Calculated properties

Cd₂Hg₂Se₃S (space group C2) by DFT-r2SCAN -> calculated VBM–CBM gap 0.27 eV
LaAlCO (space group P63mc) by DFT-PBEsol -> calculated VBM–CBM gap 1.27 eV
LaNbO₄ (space group I4₁/a) by GW (G0W0 from PBEsol) -> calculated VBM–CBM gap 6.08 eV; vs experiment: LaNbO4 (monoclinic fergusonite, C2/c): band gap = 4.35 eV (powder, UV-vis diffuse reflectance)
Ba3Au2Zn2As4 (space group P-3m1) by TPSS -> calculated VBM–CBM gap 0.00 eV
ZrRu₂Si (space group Fm3̄m), on the lattice of TiRu2Si by DFT-HSE06 -> calculated VBM–CBM gap 0.91 eV
Fe2ScO2(BO3) (space group Pbam) by DFT-HSE06 -> calculated VBM–CBM gap 2.84 eV
Au9In3Bi2Sb (space group R3) by MN15-L -> calculated VBM–CBM gap 0.00 eV
La₂RhGa₇ (space group P4̄m2) by DFT-r2SCAN -> calculated VBM–CBM gap 0.00 eV